r²SCAN gives Y2PdSn3 [Cm] an absorption cross section per unit volume of a small sphere in water from 400 to 700 nm of 14 μm²/μm³ and an absorption cross section per unit volume of a small sphere in water from 700 to 1350 nm of 5.5 μm²/μm³. r²SCAN gives MgNb4Ir5 [P4/mmm] a N(E_F) with SOC of 0.76 per eV per atom and a binding energy per atom relative to free atoms (SOC included) of 6.46 eV atom⁻¹. r²SCAN predicts that NbFeAl [P-62m] has an average net Bader charge per Nb atom of 0.69 e, an average net Bader charge per Fe atom of -1.78 e and an average net Bader charge per Al atom of 1.09 e. r2SCAN+rVV10 predicts that MgAlBiTe [R3m] has a cell volume per atom of 32.6 Å^3/atom. r²SCAN predicts that La8CoPt2 [C2/m] has a net spin moment of 0.07 μ_B/atom. r2SCAN + SOC predicts that BaCu3InS4 [Ama2] (remark: The undoped crystal's own electrons and holes change the coefficient by 10 μV/K or more up to 10¹⁸ per cm³ at 900 K, and the second set's often at heavier doping and lower temperature too. Those values hang on the gap, and on giving electrons and holes the same relaxation time. r2SCAN usually makes a gap too narrow. HSE06 gives these bands a gap of 2.03 eV) has a Seebeck tensor component S_aa at 600 K without doping of -198 μV/K, a Seebeck tensor component S_aa at 900 K without doping of -162 μV/K, a Seebeck tensor component S_bb at 600 K without doping of -961 μV/K, a Seebeck tensor component S_bb at 900 K without doping of -656 μV/K, an intrinsic c-axis thermopower at 600 K of -905 μV/K and an intrinsic c-axis thermopower at 900 K of -625 μV/K. r2SCAN+U+rVV10 predicts that Cs3MnI5 [I4/mcm] has a Curie-Weiss temperature θ_CW of -0.25 K. When Ag2GeS3 (Cmc21) is measured, the volume is 22.06 Å³/atom (diffraction). HSE predicts that Ag2GeS3 [Cmc2_1] has a cell volume per atom of 22.7 Å^3/atom.